Computed values

crystal, symmetry, case, theory, remark, result, measured
TaPt₄Be₃, P4/mmm, -, DFT-r2SCAN, -, avg. Bader charge (Ta) 1.19 e; avg. Bader charge (Pt) -1.52 e; avg. Bader charge (Be) 1.63 e, -
In₂AlSe₄, I4̄2m, -, r²SCAN+rVV10, -, "ħω_p (intraband, unscreened) 3.10 eV; minimum Drude plasma frequency over polarization directions 2.24 eV; lowest plasmon energy 1.30 eV; extent of the optically clear region above the plasmon energy 0.00 eV; percentage of solar radiation absorbed by an opaque slab 72 %; light transmittance τ_v of a 10 nm layer 74 %", -
FePd₈, I4/mmm, ferromagnetic configuration, DFT-PBEsol, -, volume 14.3 Å³ per atom, -
vacancy-ordered double perovskite cesium tellurium iodide, -, -, BLYP, -, volume 56.0 Å³ per atom, -
indium antimonide-I, -, -, DFT-r2SCAN, -, modulus of rigidity (G) 22.5 GPa; modulus of elasticity 57.6 GPa, "shear modulus = 22.1 GPa (isotropic average of measured elastic constants), Young's modulus = 61.9 GPa (zincblende, isotropic polycrystal average)"
TaNbO5, P21/m, "(010) surface, 5.7 Å film", HSE06@PBE, -, E_vac − E_CBM 3.10 eV, -
Ca3WO6, R-3, "O vacancy, site 18f at 0.03 0.19 0.4, in the growth that favours it most", r²SCAN with HSE06 band edges, further charges may be stable, E_form (E_F at midgap) -0.01 eV, -
Ce₃Sn, Pm3̄m, -, DFT-r2SCAN, -, 5p-projected electron count per Sn site in the occupied bands 2.8; occupied Sn 5p band centre relative to E_F -2.00 eV, -
Ba₂TiSnO₆, Fm3̄m, -, DFT-PBEsol, -, maximum zone-centre phonon frequency ω_max of the modelled cell 746.6 cm^-1, -
Zr₃S₄Te₂, P3̄m1, at a pressure of 3 GPa, TPSS, -, DOS near E_F (about ±0.2 eV) 0.254 states/eV per atom, -
BaCa2Zn2Sn2, R-3m, -, DFT-r2SCAN, -, interband absorption onset energy 0.42 eV; percentage of solar radiation absorbed by an opaque slab 49 %; light transmittance τ_v of a 10 nm layer 17 %; hyperbolic spectral bandwidth Δ(ħω) 0.00 eV; absorptive part ε_2 of the interband dielectric function averaged from 800 to 2500 nm 12, -
La₆GaSi₂, Immm, -, DFT-r2SCAN, -, 4p-projected electron count per Ga site in the occupied bands 2.2; occupied Ga 4p band centre relative to E_F -1.17 eV; 3p-projected electron count per Si site in the occupied bands 2.8; occupied Si 3p band centre relative to E_F -2.16 eV, -
KInO2, P63/mmc, -, DFT-r2SCAN, -, wavenumber of the lowest-lying optical phonon at the Brillouin zone centre (negative if imaginary) 54.08 cm^-1; mean electronic dielectric constant ε_∞ 3.601; directionally averaged long-wavelength refractive index 1.898; signed birefringence (n_ε − n_ω) -0.164, -
Ca₆Pb₂NH, Fm3̄m, -, DFT-r2SCAN, -, convex hull distance ΔE_hull 0.0 meV atom⁻¹; cohesive energy of the solid 3.41 eV atom⁻¹; density ρ 4.63 g/cm³; formation energy per atom including spin-orbit coupling -0.893 eV atom⁻¹, -
hexagonal Ti₂AlC(0001) on top of hexagonal TaB₂(0001), -, -, r²SCAN+rVV10, -, work of separation (WoS) 7.50 J/m2; shortest nearest-neighbour distance across the interface 2.37 Å; work function of Ti₂AlC minus that of TaB₂ -1.50 eV, -
VTaNb, P3m1, -, DFT-PBEsol, -, stiffness matrix element C13 158.6 GPa; stiffness matrix element C33 262.4 GPa; stiffness matrix element C44 55.82 GPa; unscreened plasma energy averaged over polarisation directions 6.243 eV; ω_p (basal plane) 6.075 eV; c-axis Drude plasma frequency 6.565 eV, -
delafossite copper indium oxide, -, "[112̄0], [11̄00] shear strain component = +3.6%", DFT-r2SCAN, -, strain energy E_s 3.014 meV atom⁻¹; τ 1.961 GPa, -
La₅RuAg₄, P4/mmm, -, DFT-r2SCAN, -, stiffness matrix element C11 75.2 GPa; stiffness matrix element C12 40.9 GPa; stiffness matrix element C13 51.9 GPa; stiffness matrix element C33 81.5 GPa; stiffness matrix element C44 8.2 GPa; stiffness matrix element C66 16.8 GPa, -
Sr2MgP2, Cmc21, -, r²SCAN and r²SCAN+rVV10, signs depend on the cell's orientation, r23 1.52 pm/V; r33 -1.44 pm/V; r42 1.29 pm/V; r13 0.61 pm/V; r51 0.19 pm/V, -
molybdenum dinitride, P6₃/mmc, at a pressure of 2.5 GPa, DFT-r2SCAN, -, volume 9.4 Å³ per atom, -
amorphous 37In₂O₃·46.6ZnO·8.2SiO₂·8.2SnO₂, -, -, r²SCAN+rVV10, a learned potential made the glass, "c_v (harmonic, 500 K) 0.468 J/(g K); c_v (harmonic, 600 K) 0.481 J/(g K)", -
"cubic GaSb(110) on top of tetragonal AlInAs₂(100) [zincblende (110)], coincidence cell 3", -, -, r²SCAN+rVV10, -, interfacial separation energy per unit area 0.91 J/m2; smallest atom-to-atom distance between the two slabs 2.48 Å; potential energy step across the interfacial dipole layer -0.13 eV, -
BaSr₂F₆, I4/mmm, -, DFT-r2SCAN, -, electron Fröhlich coupling constant 4.17; E_b (electron polaron) 203 meV; polaron mass for electrons 1.6 m_e; effective LO phonon energy ħω_LO 46 meV, -
PdSi₂, Fm3̄m, -, DFT-r2SCAN, -, volume 16.0 Å³ per atom, -
Cs₂PtH₄, P4₂/mnm, "(100) slab, d_slab = 6.1 Å", DFT-HSE06, -, E_vac − E_CBM 0.82 eV, -
V₂Pd₈Ga, C2/m, -, DFT-r2SCAN, -, 3d-projected electron count per V site in the occupied bands 3.7; occupied V 3d band centre relative to E_F -1.89 eV; 4d-projected electron count per Pd site in the occupied bands 9.3; occupied Pd 4d band centre relative to E_F -3.11 eV; 4s-projected electron count per Ga site in the occupied bands 1.2; occupied Ga 4s band centre relative to E_F -6.83 eV, -
Cs₃AsSe₄, Pnma, -, r²SCAN+rVV10, -, avg. Bader vol. (Cs) 39.2 Å^3; avg. Bader vol. (As) 17.5 Å^3; avg. Bader vol. (Se) 41.2 Å^3, -
BaY₂Te₄, Pnma, "barium-on-yttrium antisite, growth environment most conducive to this defect, lattice site 4c (0.06, 0.25, 0.39)", r²SCAN+rVV10 with HSE06 band edges, -, E_form (E_F at midgap) 0.71 eV, -
amorphous B67Al18Si15 oxide, -, -, r²SCAN+rVV10, a learned potential made the glass, density ρ 2.175 g/cm³; modulus of elasticity 44.539 GPa; mean cation coordination number 3.436; mean bond length ⟨d⟩ 1.509 Å; formation energy E_f -2.694 eV atom⁻¹, -
Ca₂Cu₄Ga₃Ge, P4̄m2, -, DFT-r2SCAN, -, reflectance at 450 nm 61 %; reflectance at 550 nm 72 %; reflectance at 633 nm 76 %; reflectance at 650 nm 76 %, -
TeOI₂, P2₁/c, at a pressure of 1 GPa, DFT (LDA), -, theoretical E_g (direct) 0.697 eV, -
CaInF₃, R3m, -, DFT-r2SCAN, -, stiffness matrix element C11 82.7 GPa; stiffness matrix element C12 45.3 GPa; stiffness matrix element C13 28.7 GPa; stiffness matrix element C33 32.0 GPa; stiffness matrix element C44 23.4 GPa; stiffness matrix element C14 5.2 GPa, -